DFT results

compound, symmetry, system, method, remark, result, experiment
BeCN2, "I-42d, #122", "biaxial ε∥ = +1.5%, (001) plane", PET-MAD-S 1.6 (machine-learned potential), -, mean atomic volume 10 Å³/atom, -
CaVF4, "C2/c, #15", -, r²SCAN+U, -, magnetization M 0.5 μB per atom, -
BaCa2Sb2, "P-3m1, #164", -, hybrid DFT (HSE06), -, lowest ω_opt(Γ) (< 0 if imaginary) 72.21 1/cm, -
orthorhombic EuMnO3, -, -, LAK, -, local spin moment on Eu 6.34 μ_B; local spin moment on Mn 3.18 μ_B, -
CoPt3, "C2/m, #12", "biaxial ε∥ = +2.4%, (001) plane", DFT-PBEsol, -, mean atomic volume 14 Å³/atom, unstrained CoPt3 (Pm-3m): volume 14.06 Å³/atom (diffraction)
C26H24Cd2N6O14, P-1, -, r²SCAN+rVV10, -, E_f -0.4 eV/atom, -
Li2CrOsO6, P21/c, -, DFT (r2SCAN), -, mean atomic volume 9 Å³/atom, -
IrAl2, "Cmcm, #63", -, DFT (r2SCAN), -, bulk modulus B0 182 GPa, -
SrIr2In2, "I4/mmm, #139", -, BLYP, -, "near-Fermi-level density of states (DOS, window half-width ≈ 0.2 eV) 0.482 states/eV per atom", -
La2YScS6, "P21/c, #14", holes, r²SCAN + spin-orbit coupling, -, thermopower S with 1e+18 carriers/cm³ at 600 K 565 μV K⁻¹; thermopower S with 1e+19 carriers/cm³ at 600 K 368 μV K⁻¹; thermopower S with 1e+20 carriers/cm³ at 600 K 189 μV K⁻¹; thermopower S with 1e+21 carriers/cm³ at 600 K 79 μV K⁻¹, -
La2TeS2, "P-3m1, #164", -, r²SCAN+rVV10, -, bulk modulus B0 59 GPa, -
Ba2ScSbO6, "Fm-3m, #225", -, "r²SCAN, harmonic", -, "highest lattice vibrational frequency from the r2SCAN meta-GGA 748 1/cm; lowest phonon frequency at cell-doubling wave vectors from r2SCAN (negative values denote imaginary modes) 96 1/cm; edge wavenumber ratio ν_high/ν_low for the first gap in the r2SCAN lattice vibration spectrum (1 in the absence of a gap) 1.07; octahedral tilt mode frequency (r2SCAN, negative if imaginary) 127.7 1/cm", -
K3AcSc2Te6, C2/m, -, r²SCAN+rVV10, -, occupied Ac 5f band center relative to the valence band maximum -2.47 eV; occupation n_5s per Te atom 1.7; occupied Te 5s band center relative to the valence band maximum -10.08 eV; occupation n_5p per Te atom 4.8; occupied Te 5p band center relative to the valence band maximum -1.68 eV, -
KNaAu2Se2, "Amm2, #38", -, DD-r²SCANH, -, calculated bandgap 3.2 eV, -
Ca2YOsO6, P21/c, -, DFT (r2SCAN), -, VB1–VB2 splitting in the spin channel of the VBM 0.11 eV, -
Ca2Al3Si, "R-3m, #166", -, DFT (r2SCAN), -, ρ 2.60 g/cm^3; energy above the lowest-energy combination of other phases 35 meV per atom; density of states at the Fermi energy 0.38 per eV per atom, -
Cu6TiGeS8, F-43m, -, DFT (r2SCAN), -, plasma frequency 1.54 eV; square root of the mean-square Fermi velocity 1.31 ×10⁵ m/s; resistivity–mean free path product (ρλ) 30.3 ×10⁻¹⁶ Ω m², -
Ti4CuGaC2, "P-6m2, #187", -, DFT (r2SCAN), -, spectral position of the reflectivity minimum 630 nm; reflectance at the dip 43 %, -
LaCmZr2O7, Imma, -, DFT (r2SCAN), -, maximum spin moment within an atomic sphere 6.36 μ_B; average spin splitting in the highest 1 eV of occupied states 0.037 eV; mean spin splitting ⟨ΔEs⟩ of the empty bands (lowest 1 eV) 0.026 eV; relative energy of the lowest-lying non-altermagnetic spin structure (lowest altermagnet taken as zero) -0.1 meV per magnetic atom, -
Y4PdAg, F-43m, -, DFT (r2SCAN), -, calculated bandgap 0.0 eV, -
C20H14I2N4O2, "P-1, #2", -, r²SCAN+rVV10, -, hole effective mass along a direction 19° from [1−10] 0.83 mₑ; hole effective mass along a direction 7° from [110] 6.8 mₑ, -
Sr2Cu3AuAl4, "P-4m2, #115", -, DFT (r2SCAN), -, N(EF) with SOC 0.45 per eV per atom, -
Cu3O2(AsF6), C2/m, -, r²SCAN+U+rVV10, -, Cu 3d projected DOS at the Fermi level (states/eV per Cu atom) 0.11; As 4s projected DOS at the Fermi level (states/eV per As atom) 0.003; As 4p projected DOS at the Fermi level (states/eV per As atom) 0.001; O 2p projected DOS at the Fermi level (states/eV per O atom) 0.083; F 2p projected DOS at the Fermi level (states/eV per F atom) 0.002, -
Hf2IrRhMn2Ga2, "P-4m2, #115", -, TPSS, "doubtful: the run may have ended in a false, metastable or unconverged electronic or spin state", "near-Fermi-level density of states (DOS, window half-width ≈ 0.2 eV) 0.795 states/eV per atom; spin polarisation near the Fermi level -20.61 %; maximum local spin moment 3.178 μ_B", -
Nb4Ir3Pt, "P2/m, #10", -, DFT (r2SCAN), -, elastic stiffness constant C44 79.0 GPa; elastic stiffness constant C55 138 GPa; elastic stiffness constant C66 109 GPa; elastic stiffness constant C15 4.1 GPa; elastic stiffness constant C25 26.5 GPa; elastic stiffness constant C35 4.6 GPa, -
NaTl5Cl6, "C2/m, #12", -, r²SCAN+rVV10, -, NN Na–Cl separation 2.79 angstrom; NN Tl–Cl separation 3.07 angstrom, -
La3Rh7Au2, "R-3m, #166", -, DFT (r2SCAN), -, shear elastic modulus 46.9 GPa; E 128 GPa; Poisson's ratio 0.36; ρ 11.3 g/cm^3; inverse volume compressibility 152 GPa; universal anisotropy factor AU 0.91, -
Rb4Ce3YS8, "R-3m, #166", -, r²SCAN+rVV10, -, VB1–VB2 splitting in the spin channel of the VBM 0.00 eV; absolute energy difference between the majority- and minority-spin VBMs 0.03 eV, -
NdTbCu2O2Te2, "P4mm, #99", -, r²SCAN shifted to the HSE06 gap, -, static refractive index n(0) 2.80; electronic part of the relative permittivity (εel) 7.81; refractive index at 589 nm 3.07; birefringence in the long-wavelength limit 0.049; 589 nm birefringence 0.084; photon energy at which the direct absorption coefficient reaches 1 μm⁻¹ 2.76 eV, -
Rb2PaI5Br, I4mm, -, r²SCAN+rVV10 shifted to the HSE06 gap, -, photon energy at which the direct absorption coefficient reaches 1 μm⁻¹ 4.22 eV; calculated absorption onset relative to the band gap 0.99 eV; photon energy at which the direct absorption coefficient reaches 10 μm⁻¹ 5.22 eV; α_dir(589 nm) 0.00 per μm; maximum theoretical PV efficiency for a 0.5-micrometer-thick absorber (direct absorption only) 0.1 %, -
Ca2Al5, "C2/m, #12", -, DFT (r2SCAN), -, plasma frequency 4.29 eV; square root of the mean-square Fermi velocity 7.16 ×10⁵ m/s; resistivity–mean free path product (ρλ) 20.1 ×10⁻¹⁶ Ω m²; lowest plasma frequency ωp 3.33 eV; highest plasma frequency ωp in any direction 4.96 eV; resistivity scaling figure of merit ρλ for the best axis 15.8 ×10⁻¹⁶ Ω m², -
LaAuZn2Sn, "Imm2, #44", -, DFT-PBEsol, -, "near-Fermi-level density of states (DOS, window half-width ≈ 0.2 eV) 0.356 states/eV per atom; polarization-averaged intraband plasma energy 4.983 eV; (ρλ)_avg over directions 15.35 10⁻¹⁶ Ω m²", -